Simulation summary

Within r2SCAN+U, MgMnSbO6 (P-31c) is found to have an energy above hull of 150 meV/atom, a states at Fermi level of 0.48 per eV per atom, an unenhanced Sommerfeld coefficient of 10.08 mJ/(mol K²), a density of 5.10 g/cm³ and a formation energy with spin-orbit coupling of -1.844 eV/atom. Within r2SCAN, Pt$_2$O$_2$F$_3$ (C2/c, no. 15) is found to have an energy above hull of 27 meV/atom, a cohesive energy of 3.83 eV/atom, a states at Fermi level of 0.20 per eV per atom, an unenhanced Sommerfeld coefficient of 3.36 mJ/(mol K²), a density of 9.66 g/cm³ and a formation energy with spin-orbit coupling of -1.040 eV/atom. Within r2SCAN+rVV10, NbTe$_5$ (Cmcm, no. 63) is found to have an energy above hull of 62 meV/atom, a cohesive energy of 3.47 eV/atom, a states at Fermi level of 0.40 per eV per atom, an unenhanced Sommerfeld coefficient of 5.58 mJ/(mol K²), a density of 6.27 g/cm³ and a formation energy with spin-orbit coupling of -0.253 eV/atom. Experimentally, UOs2 (MgCu2 type (C15), Fd-3m) has a density of 19.42 g/cm³ (297 K, X-ray powder diffraction). UOs$_2$ (P6$_3$/mmc, no. 194) was studied in r2SCAN, where its energy above hull equals 27 meV/atom, its cohesive energy equals 7.39 eV/atom, its states at Fermi level equals 1.13 per eV per atom, its unenhanced Sommerfeld coefficient equals 8.01 mJ/(mol K²), its density equals 19.35 g/cm³ and its formation energy with spin-orbit coupling equals -0.235 eV/atom. In experiments on RuB2 (Pmmn), the Sommerfeld coefficient is 1.65 mJ/(mol K²) (from 0.085 to 3 K, from the heat capacity, on a polycrystal). Within r2SCAN with the coupling to phonons, orthorhombic ruthenium diboride (spin-orbit: if heavy) is found to have a Sommerfeld coefficient γ in r2SCAN, with any correction for spin-orbit coupling of 1.77 mJ/(mol K²). SmMgIn (P$\bar{6}$2m, no. 189) was studied in r2SCAN, where its isochoric heat capacity (50 K) equals 30.6 J/(mol K), its isochoric heat capacity (100 K) equals 54.9 J/(mol K), its isochoric heat capacity (200 K) equals 68.4 J/(mol K), its isochoric heat capacity (298 K) equals 71.7 J/(mol K), its isochoric heat capacity (600 K) equals 74.1 J/(mol K) and its isochoric heat capacity (1000 K) equals 74.7 J/(mol K). Within r2SCAN, W$_2$MnFe$_5$B$_2$ (P4/mbm, no. 127) is found to have an energy above hull of 179 meV/atom, a cohesive energy of 5.52 eV/atom, a states at Fermi level of 0.65 per eV per atom, an unenhanced Sommerfeld coefficient of 15.2 mJ/(mol K²), a density of 11.33 g/cm³ and a formation energy with spin-orbit coupling of -0.030 eV/atom. Within r2SCAN, Y$_2$Pd$_4$InSn$_3$ (P$\bar{4}$m2, no. 115) is found to have an energy above hull of 69 meV/atom, a cohesive energy of 4.43 eV/atom, a states at Fermi level of 0.48 per eV per atom, an unenhanced Sommerfeld coefficient of 11.3 mJ/(mol K²), a density of 8.30 g/cm³ and a formation energy with spin-orbit coupling of -0.746 eV/atom. Within r2SCAN, Cu-doped CoAl (Cu on 5/10 Co sites) is found to have a volume change on forming from the elements of -9.76 %, a heat of formation of -0.4071 eV/atom and an energy above competing phases of -0.0172 eV/atom. SrRu$_2$Ga$_2$C (P4/mmm, no. 123) was studied in r2SCAN, where its energy above hull equals 0.0 meV/atom, its cohesive energy equals 4.97 eV/atom, its states at Fermi level equals 0.23 per eV per atom, its unenhanced Sommerfeld coefficient equals 3.24 mJ/(mol K²) and its density equals 7.56 g/cm³. Y$_2$Ir$_3$Pd$_2$B$_4$ (Fmmm, no. 69) was studied in r2SCAN, where its energy above hull equals 81 meV/atom, its cohesive energy equals 6.39 eV/atom, its states at Fermi level equals 0.42 per eV per atom, its unenhanced Sommerfeld coefficient equals 11.0 mJ/(mol K²), its density equals 10.96 g/cm³ and its formation energy with spin-orbit coupling equals -0.701 eV/atom. La7Co2Ag2 (Cmmm) was studied in r2SCAN, where its energy above hull equals 94 meV/atom, its cohesive energy equals 3.92 eV/atom, its states at Fermi level equals 0.93 per eV per atom, its unenhanced Sommerfeld coefficient equals 24.1 mJ/(mol K²) and its density equals 6.63 g/cm³. Sc2Pt2Al3Si (Cm) was studied in r2SCAN, where its energy above hull equals 36 meV/atom, its cohesive energy equals 5.39 eV/atom, its states at Fermi level equals 0.24 per eV per atom, its unenhanced Sommerfeld coefficient equals 4.48 mJ/(mol K²), its density equals 7.30 g/cm³ and its formation energy with spin-orbit coupling equals -1.029 eV/atom. AgCu$_2$TaS$_4$ (P$\bar{4}$2m, no. 111) was studied in r2SCAN, where its isochoric heat capacity (50 K) equals 59.2 J/(mol K), its isochoric heat capacity (100 K) equals 112.8 J/(mol K), its isochoric heat capacity (200 K) equals 164.0 J/(mol K), its isochoric heat capacity (298 K) equals 181.6 J/(mol K), its isochoric heat capacity (600 K) equals 194.4 J/(mol K) and its isochoric heat capacity (1000 K) equals 197.6 J/(mol K). MgTaPd4 (C2/m) was studied in r2SCAN, where its energy above hull equals 87 meV/atom, its cohesive energy equals 4.82 eV/atom, its states at Fermi level equals 0.48 per eV per atom, its unenhanced Sommerfeld coefficient equals 6.78 mJ/(mol K²), its density equals 11.24 g/cm³ and its formation energy with spin-orbit coupling equals -0.471 eV/atom. Within PBEsol, NiAu$_2$Zn (P4/mmm, no. 123) is found to have a lowest optical phonon at the zone centre (negative if imaginary) of 70.93 cm⁻¹, a mean linear thermal expansion coefficient at 300 K of 14.38 10⁻⁶/K, a mean Grüneisen parameter at 300 K of 2.643, a heat capacity at constant pressure at 300 K of 100.56 J/(mol K) and an entropy at 298.15 K of 161.64 J/(mol K). Y$_4$Cu$_2$ZnAl (R$\bar{3}$m, no. 166) was studied in r2SCAN, where its energy above hull equals 48 meV/atom, its cohesive energy equals 3.96 eV/atom, its states at Fermi level equals 0.68 per eV per atom, its unenhanced Sommerfeld coefficient equals 12.72 mJ/(mol K²) and its density equals 5.39 g/cm³. MnPd$_6$Zn (P4/mmm, no. 123) was studied in r2SCAN, where its energy above hull equals 24 meV/atom, its cohesive energy equals 4.01 eV/atom, its states at Fermi level equals 0.88 per eV per atom, its unenhanced Sommerfeld coefficient equals 16.48 mJ/(mol K²) and its density equals 10.74 g/cm³. Within r2SCAN, MoPt2-type WPt$_2$ is found to have an isochoric heat capacity (50 K) of 26.7 J/(mol K), an isochoric heat capacity (100 K) of 55.2 J/(mol K), an isochoric heat capacity (200 K) of 69.0 J/(mol K), an isochoric heat capacity (298 K) of 72.0 J/(mol K), an isochoric heat capacity (600 K) of 74.1 J/(mol K) and an isochoric heat capacity (1000 K) of 74.7 J/(mol K). Ca$_2$Fe$_2$N$_3$ (C2/m, no. 12) (under uniaxial strain of -1.6% in the [010] direction) was studied in PBEsol+DMFT, where its electronic heat capacity coefficient γ equals 24.059 mJ/(mol K²). Within PBEsol+DMFT, WV$_2$S$_2$Se$_4$ (P3m1, no. 156) is found to have an electronic heat capacity coefficient γ of 27.855 mJ/(mol K²). Measurements on Nb3S4 (P63/m) find a Sommerfeld coefficient of 13.58 mJ/(mol K²). Within r2SCAN, Nb$_3$S$_4$ (C2/m, no. 12) is found to have an energy above hull of 52 meV/atom, a cohesive energy of 5.70 eV/atom, a states at Fermi level of 0.16 per eV per atom, an unenhanced Sommerfeld coefficient of 2.73 mJ/(mol K²) and a density of 5.36 g/cm³. Within r2SCAN, ordered Rb$_{0.5}$K$_{0.5}$TlO (Cm, no. 8) is found to have a vibrational entropy (50 K) of 22.2 J/(mol K), a vibrational entropy (100 K) of 51.3 J/(mol K), a vibrational entropy (200 K) of 92.1 J/(mol K), a vibrational entropy (298 K) of 119.4 J/(mol K), a vibrational entropy (600 K) of 169.8 J/(mol K) and a vibrational entropy (1000 K) of 207.6 J/(mol K). Within r2SCAN, RaAl$_4$S$_7$ (Pmn2$_1$, no. 31) is found to have an isochoric heat capacity (50 K) of 66 J/(mol K), an isochoric heat capacity (100 K) of 136 J/(mol K), an isochoric heat capacity (200 K) of 218 J/(mol K), an isochoric heat capacity (298 K) of 256 J/(mol K), an isochoric heat capacity (600 K) of 287 J/(mol K) and an isochoric heat capacity (1000 K) of 295 J/(mol K). Within r2SCAN, Pd-doped Cu$_6$Sn$_5$ (Pd on 5/12 Cu sites) is found to have a volume change on forming from the elements of -6.35 %, a heat of formation of -0.286 eV/atom and an energy above competing phases of 0.00023 eV/atom. Within r2SCAN, ThCr2Si2-type LaCo2P2 (I4/mmm) is found to have an isochoric heat capacity (50 K) of 25.0 J/(mol K), an isochoric heat capacity (100 K) of 60.0 J/(mol K), an isochoric heat capacity (200 K) of 97.5 J/(mol K), an isochoric heat capacity (298 K) of 110.5 J/(mol K), an isochoric heat capacity (600 K) of 121.0 J/(mol K) and an isochoric heat capacity (1000 K) of 123.5 J/(mol K). Within PET-MAD, harmonic, at constant volume, on a structure that the potential relaxed and DFT didn't, YCu$_3$O$_3$ (P2/c, no. 13) is found to have a harmonic heat capacity at 298 K by a learned potential of 143.5 J/(mol K). Heusler TiFe$_2$Sn (applied [001]–[110] shear of +5.4%) was studied in PBEsol+DMFT, where its electronic heat capacity coefficient γ equals 1.428 mJ/(mol K²). Within r2SCAN, Ta5GaGe2 (I4/mcm) is found to have an energy above hull of 24 meV/atom, a cohesive energy of 6.69 eV/atom, a states at Fermi level of 0.63 per eV per atom, an unenhanced Sommerfeld coefficient of 11.84 mJ/(mol K²), a density of 14.1 g/cm³ and a formation energy with spin-orbit coupling of -0.411 eV/atom. Within PBEsol+DMFT, the CoNi(11$\bar{2}$0) surface (P$\bar{6}$m2, no. 187) (thickness t = 6.1 Å) is found to have an electronic heat capacity coefficient γ of 58.60 mJ/(mol K²). CaGa2Al2 (P4/nmm) was studied in r2SCAN, where its energy above hull equals 41 meV/atom, its cohesive energy equals 3.35 eV/atom, its states at Fermi level equals 0.21 per eV per atom, its unenhanced Sommerfeld coefficient equals 2.45 mJ/(mol K²) and its density equals 3.86 g/cm³. Within r2SCAN+rVV10, amorphous Si44H38B18 at 1.761 g/cm³ (remark: a learned potential made the glass; the alloy has partly unmixed) is found to have a vibrational entropy at 300 K of 1.60 k_B per atom and a zero-point energy of 133 meV/atom.